First-principles data

r2SCAN+rVV10 shifted to the HSE06 gap run on monoclinic RbPuSn₂F₈ (space group P2/m, no. 10) finished: zero-frequency electronic refractive index = 1.66, high-frequency dielectric constant = 2.74, n at 589 nm = 1.68, Δn(λ → ∞) = 0.066, Δn(589 nm) = 0.077, constringence = 43
r2SCAN+rVV10 shifted to the HSE06 gap run on TcSe3O4 (space group Pm) finished: zero-frequency electronic refractive index = 3.25, high-frequency dielectric constant = 10.6, n at 589 nm = 2.47, Δn(λ → ∞) = 1.900, Δn(589 nm) = 0.911, threshold energy for direct absorption of 1 per micrometer = 0.65 eV
r2SCAN+rVV10 shifted to the HSE06 gap run on monoclinic BiN₂F₃ (space group P2₁/m, no. 11) finished: zero-frequency electronic refractive index = 1.59, high-frequency dielectric constant = 2.53, n at 589 nm = 1.61, Δn(λ → ∞) = 0.132, Δn(589 nm) = 0.139, constringence = 45
r2SCAN shifted to the HSE06 gap run on tetragonal Si₂BP (space group I4̄2d, no. 122) finished: zero-frequency electronic refractive index = 3.13, high-frequency dielectric constant = 9.81, n at 589 nm = 3.38, Δn(λ → ∞) = 0.075, Δn(589 nm) = 0.094, threshold energy for direct absorption of 1 per micrometer = 3.01 eV
r2SCAN+rVV10 shifted to the HSE06 gap run on monoclinic Ba₂Te₃O₈ (space group C2/c, no. 15) finished: zero-frequency electronic refractive index = 1.73, high-frequency dielectric constant = 2.99, n at 589 nm = 1.76, Δn(λ → ∞) = 0.089, Δn(589 nm) = 0.100, constringence = 30
r2SCAN+rVV10 shifted to the HSE06 gap run on PuO2(IO3)2 (space group P21/c) finished: zero-frequency electronic refractive index = 2.03, high-frequency dielectric constant = 4.13, n at 589 nm = 2.09, Δn(λ → ∞) = 0.151, Δn(589 nm) = 0.176, constringence = 22
r2SCAN shifted to the HSE06 gap run on orthorhombic MnS (space group Amm2, no. 38) finished: zero-frequency electronic refractive index = 2.44, high-frequency dielectric constant = 5.95, n at 589 nm = 2.62, Δn(λ → ∞) = 0.105, Δn(589 nm) = 0.135, threshold energy for direct absorption of 1 per micrometer = 2.87 eV; vs experiment: MnS (Fm-3m): electronic permittivity = 6.8 (powder, analysis of reststrahlen reflectance); MnS (α, Fm-3m): refractive index = 2.807 (single crystal, at 600 nm, from optical transmission)
r2SCAN+rVV10 shifted to the HSE06 gap run on monoclinic KCaBeBr₅ (space group C2/c, no. 15) finished: zero-frequency electronic refractive index = 1.73, high-frequency dielectric constant = 3.00, n at 589 nm = 1.76, Δn(λ → ∞) = 0.013, Δn(589 nm) = 0.014, constringence = 37
r2SCAN shifted to the HSE06 gap run on bixbyite-type Tm₂S₃ (remark: 4f levels left out) finished: zero-frequency electronic refractive index = 2.33, high-frequency dielectric constant = 5.43, n at 589 nm = 2.44, constringence = 16, threshold energy for direct absorption of 1 per micrometer = 3.89 eV, computed absorption threshold measured from the band-gap energy = 0.71 eV
r2SCAN shifted to the HSE06 gap run on beta-NbO(PO₄) (space group Pnma, no. 62) finished: zero-frequency electronic refractive index = 1.89, high-frequency dielectric constant = 3.56, n at 589 nm = 1.95, Δn(λ → ∞) = 0.063, Δn(589 nm) = 0.077, constringence = 19
r2SCAN+rVV10 shifted to the HSE06 gap run on Cs2SrThSe4 (space group P2/m) finished: zero-frequency electronic refractive index = 2.19, high-frequency dielectric constant = 4.81, n at 589 nm = 2.32, Δn(λ → ∞) = 0.084, Δn(589 nm) = 0.109, threshold energy for direct absorption of 1 per micrometer = 3.30 eV
r2SCAN shifted to the HSE06 gap run on orthorhombic Ra₂PbF₆ (space group Immm, no. 71) finished: zero-frequency electronic refractive index = 1.62, high-frequency dielectric constant = 2.61, n at 589 nm = 1.63, Δn(λ → ∞) = 0.001, Δn(589 nm) = 0.001, constringence = 56
r2SCAN shifted to the HSE06 gap run on monoclinic MgCrO₄ (space group C2/m, no. 12) finished: zero-frequency electronic refractive index = 2.07, high-frequency dielectric constant = 4.28, n at 589 nm = 2.16, Δn(λ → ∞) = 0.071, Δn(589 nm) = 0.084, constringence = 16
r2SCAN shifted to the HSE06 gap run on Sr2LaGa11O20 (space group Cm) finished: zero-frequency electronic refractive index = 1.81, high-frequency dielectric constant = 3.28, n at 589 nm = 1.84, Δn(λ → ∞) = 0.033, Δn(589 nm) = 0.034, constringence = 43
r2SCAN shifted to the HSE06 gap + SOC run on tetragonal Cs₂Sr₂BiSb (space group P4mm, no. 99) finished: zero-frequency electronic refractive index = 2.53, high-frequency dielectric constant = 6.42, n at 589 nm = 3.23, Δn(λ → ∞) = 0.015, Δn(589 nm) = 0.040, threshold energy for direct absorption of 1 per micrometer = 1.74 eV
r2SCAN shifted to the HSE06 gap run on trigonal PbPtPuO₆ (space group P3̄1c, no. 163) finished: zero-frequency electronic refractive index = 2.38, high-frequency dielectric constant = 5.68, n at 589 nm = 2.50, Δn(λ → ∞) = 0.150, Δn(589 nm) = 0.172, constringence = 15